Gadolinium
First ionization energy: 6.15 eV

Carbon
First ionization energy: 11.26 eV

Argon
First ionization energy: 15.76 eV

Cerium
First ionization energy: 5.54 eV

Gallium
First ionization energy: 6.00 eV

Silicon
First ionization energy: 8.15 eV